DFT (r2SCAN) run on B2 MgEr finished: bulk modulus = 46 GPa
DFT (PBEsol) run on Cu4Ni3Ir (Cmm2, #35) finished: density of states within about 0.2 eV of the Fermi level = 1.205 states/eV per atom, spin polarisation near the Fermi level = -30.44 %, shear modulus (Hill average) = 78.65 GPa, Young's modulus (Hill average) = 210.1 GPa, largest spin moment on one atom = 0.257 μB, Poisson's ratio (Hill average) = 0.336
DFT (r2SCAN) run on SrAg2Al3 (P6/mmm), Au substituting for Ag, 1 in 12 finished: lattice constant a = 5.629 Å, lattice constant c = 4.405 Å, mean distance from the doped site to its 6 nearest neighbours = 2.716 Å, change in volume per atom = -0.171 %
r²SCAN+rVV10 run on BaCaMgBi2 (Cmc21) finished: shear modulus = 23.0 GPa, Young's modulus = 56.3 GPa, Poisson ratio = 0.23, density = 5.95 g/cm³, hydrostatic bulk modulus = 33.4 GPa, universal anisotropy index = 0.50
DFT (r2SCAN) run on IrRuScSi (F-43m, #216) finished: bulk modulus = 231 GPa
DFT (r2SCAN) run on B2 AlY finished: states at the Fermi level per eV per atom of its element (Y 4d) = 0.42, states at the Fermi level per eV per atom of its element (Al 3p) = 0.12
DFT (r2SCAN) run on CuPt2Mo (P4/mmm, #123) finished: quadrupole coupling size (Cu) = 9.10 MHz, highest NQR line (Cu) = 4.55 MHz
hybrid DFT (HSE06) run on Ir3PaK2O12 (C2, #5) finished: sizes of the largest moments within atomic spheres (Ir) = 1.03 μB, sizes of the largest moments within atomic spheres (O) = 0.26 μB
rev-vdW-DF2 run on L21 MnCo2Si finished: energy of formation = -0.42 eV/atom; vs observed: formation enthalpy -169 kJ/mol (at 298 K, by direct synthesis calorimetry)
DFT (r2SCAN) run on AlPtPdNb (P4mm, #99) finished: resistivity times mean free path along worst axis = 14.9 ×10⁻¹⁶ Ω m²
DFT (r2SCAN) run on CdLa3Y2 (P4/mmm) finished: lowest optical phonon at the zone centre (negative if imaginary) = 42.43 cm⁻¹
DFT (r2SCAN) run on PdFeV6 (Pm-3, #200) finished: volume = 13.1 Å³/atom
r²SCAN+rVV10 run on MoN(10-10) [P63mc]/Ba2ZnO3(001) [C2/c] interface (remark: this method failed a lab check: work of separation) finished: work of separation = 1.64 J/m²
r²SCAN+rVV10 run on non-crystalline Sn25.2In9.8O65 (remark: a learned potential made the glass) finished: density = 6.70 g/cm³
DD-RSH-CAM run on BaSb2O6 (P-31m, #162), hydrogen at an interstitial site (remark: further charges may be stable) finished: transition level above valence band (+1/0) = 6.19 eV, transition level below conduction band (+1/0) = 0.61 eV, transition level above valence band (0/-1) = 6.65 eV
DFT (r2SCAN) run on Ba3SiN3H (Cmce, #64) finished: mean Bader basin volume (Ba) = 26.1 Å³, mean Bader basin volume (Si) = 3.5 Å³, mean Bader basin volume (N) = 18.0 Å³, mean Bader basin volume (H) = 14.7 Å³
a dielectric-dependent hybrid with spin–orbit coupling run on Sr0.5Ca0.5HfO3/SrHfO3 on BaTiO3(001) (remark: this method failed a lab check: barrier for electrons) finished: electron barrier from the first layer into the second = -0.148 eV
DFT (r2SCAN) run on ReMg2Li3O6 (C2/m, #12) finished: electrons per atom (filled shells, Re 5d) = 4.4, band centre from the valence band top (filled shells, Re 5d) = -4.82 eV, electrons per atom (filled shells, O 2p) = 5.2, band centre from the valence band top (filled shells, O 2p) = -4.33 eV
r²SCAN+rVV10 run on PaPbLi2Br8 (P-1, #2) finished: field gradient Vzz (Li) = 0.081 ×10²¹ V/m², field gradient's asymmetry (Li) = 0.57, quadrupole coupling size (Li) = 0.079 MHz, highest NQR line (Li) = 0.041 MHz, field gradient Vzz (Pb) = -17.9 ×10²¹ V/m², field gradient's asymmetry (Pb) = 0.81
r²SCAN+rVV10 run on SnPbK2Br2Cl4 (P1, #1), (010)-oriented surface (remark: perhaps lowered by a distortion) finished: surface energy = 0.25 J/m2
rev-vdW-DF2 run on BiCdSrNa (F-43m, #216) finished: energy of formation = -0.51 eV/atom
PET-OMAD-S (machine-learned potential) run on SrAlPd2Ga (I-4m2) finished: bulk modulus = 78 GPa
DFT (PBEsol) run on SrRbAs (P4/nmm, #129) finished: elastic Debye temperature = 142.7 K
DFT (r2SCAN) run on Ga2Cr (P4/mmm, #123) finished: energy of formation = -0.08 eV/atom